First-principles data

With Stillinger-Weber (force field), we obtain for CdHgTe₂ in P3m1 a GH of 17.09 GPa, a Young's modulus (Voigt–Reuss–Hill average) of 45.21 GPa, a stiffness matrix element C11 of 66.63 GPa, a stiffness matrix element C12 of 31.95 GPa, a stiffness matrix element C13 of 28.83 GPa and a stiffness matrix element C33 of 69.61 GPa.
Calculations on YGe₂TaO₈ in I-4m2 with MACE-MPA-0 (machine-learned potential) yield a GH of 75.60 GPa, a Young's modulus (Voigt–Reuss–Hill average) of 199.7 GPa, a stiffness matrix element C11 of 309.2 GPa, a stiffness matrix element C12 of 74.41 GPa, a stiffness matrix element C13 of 131.6 GPa and a stiffness matrix element C33 of 418.4 GPa.
With DFT (PBEsol), we obtain for TiSe2 in I41/amd a GH of 37.56 GPa, a Young's modulus (Voigt–Reuss–Hill average) of 90.38 GPa, a stiffness matrix element C11 of 183.6 GPa, a stiffness matrix element C12 of 20.26 GPa, a stiffness matrix element C13 of 16.41 GPa and a stiffness matrix element C33 of 54.58 GPa.
With PET-OMAD-S (machine-learned potential), we obtain for sphalerite zinc monoselenide a GH of 27.93 GPa, a Young's modulus (Voigt–Reuss–Hill average) of 72.91 GPa, a stiffness matrix element C11 of 85.27 GPa, a stiffness matrix element C12 of 50.92 GPa, a stiffness matrix element C44 of 38.69 GPa and a VRH Poisson's ratio of 0.305. Measurements on ZnSe (F-43m) find a shear modulus of 29.1 GPa, a Young's modulus of 70.3 GPa (polycrystal, CVD), a C11 of 85.9 GPa (295 K, ultrasonic pulse echo), a C12 of 48.81 GPa (cubic, single crystal, 298 K), a C44 of 44.05 GPa (single crystal) and a Poisson's ratio of 0.28 (zinc blende).
With Stillinger-Weber (force field), we obtain for Zn₄CdHgS₆ in Pm a GH of 31.62 GPa, a Young's modulus (Voigt–Reuss–Hill average) of 84.09 GPa, a highest Γ-point phonon frequency of the simulation cell of 460.4 1/cm, an energy of mixing ΔE_mix (reference states: Cd₅HgS₆ and Zn₅HgS₆, both in space group Pm) of 7.392 meV/atom, a VRH Poisson's ratio of 0.330 and a vL (polycrystal) of 5.021 km/s.
With DFT (PBEsol), we obtain for wurtzite magnesium selenide a GH of 14.47 GPa, a Young's modulus (Voigt–Reuss–Hill average) of 39.42 GPa, a stiffness matrix element C11 of 68.88 GPa, a stiffness matrix element C12 of 40.81 GPa and a stiffness matrix element C13 of 35.48 GPa.
Calculations on xenotime-type lutetium(III) phosphate with DFT (PBEsol) yield a GH of 72.13 GPa, a Young's modulus (Voigt–Reuss–Hill average) of 187.7 GPa, a stiffness matrix element C11 of 293.9 GPa, a stiffness matrix element C12 of 32.75 GPa and a stiffness matrix element C13 of 104.2 GPa. In experiments on it, the shear modulus is 73.3 GPa (Hill average of elastic constants measured by Brillouin scattering), the Young's modulus is 192.1 GPa (Hill average of elastic constants measured by Brillouin scattering), the C11 is 320 GPa (Brillouin scattering), the C12 is 36 GPa (Brillouin scattering) and the C13 is 115 GPa (Brillouin scattering).
Calculations on AuAg in R-3m with EAM (force field) yield a GH of 34.10 GPa, a Young's modulus (Voigt–Reuss–Hill average) of 94.50 GPa, a VRH Poisson's ratio of 0.386, a vL (polycrystal) of 3.482 km/s, a polycrystalline transverse sound velocity of 1.503 km/s and a Debye temperature from elastic wave velocities of 197.5 K.
Calculations on cristobalite-type boron arsenate with PET-OMAD-S (machine-learned potential) yield a GH of 44.01 GPa, a Young's modulus (Voigt–Reuss–Hill average) of 104.0 GPa, a stiffness matrix element C11 of 118.2 GPa, a stiffness matrix element C12 of -6.88 GPa, a stiffness matrix element C13 of 42.25 GPa and a stiffness matrix element C33 of 106.1 GPa.
Calculations on K₂PtC₂ in P-3m1 with DFT (PBEsol) yield a GH of 19.86 GPa, a Young's modulus (Voigt–Reuss–Hill average) of 51.69 GPa, a stiffness matrix element C11 of 40.90 GPa, a stiffness matrix element C12 of 18.20 GPa and a stiffness matrix element C13 of 10.50 GPa.
Calculations on ferroelectric lithium metatantalate in R3c with DFT (PBEsol) yield a GH of 91.42 GPa, a Young's modulus (Voigt–Reuss–Hill average) of 222.4 GPa, a stiffness matrix element C11 of 234.8 GPa, a stiffness matrix element C12 of 50.46 GPa and a stiffness matrix element C13 of 85.27 GPa. When it is measured, the shear modulus is 92.02 GPa (trigonal, 298 K, Hill average of measured adiabatic single-crystal elastic constants), the Young's modulus is 200 GPa (approximate value), the C11 is 233 GPa (trigonal, single crystal), the C12 is 46.5 GPa (at constant electric field, at about 296 K, from ultrasonic velocities, on a single crystal) and the C13 is 80 GPa (trigonal, single crystal, 293 K, ultrasonic).
Calculations on hcp elemental cadmium with MACE-MPA-0 (machine-learned potential) yield a GH of 6.83 GPa, a Young's modulus (Voigt–Reuss–Hill average) of 19.20 GPa, a stiffness matrix element C11 of 72.74 GPa, a stiffness matrix element C12 of 43.44 GPa, a stiffness matrix element C13 of 25.68 GPa and a stiffness matrix element C33 of 27.18 GPa. When it is measured, the shear modulus is 24.52 GPa (hcp (A3)), the Young's modulus is 62.3 GPa (293 K, low reliability), the C11 is 121 GPa (hexagonal, single crystal, 293 K, isothermal), the C12 is 40.4 GPa (hcp, single crystal, 298 K), the C13 is 39.9 GPa (hexagonal, single crystal, 300 K) and the C33 is 51.3 GPa (hcp, single crystal).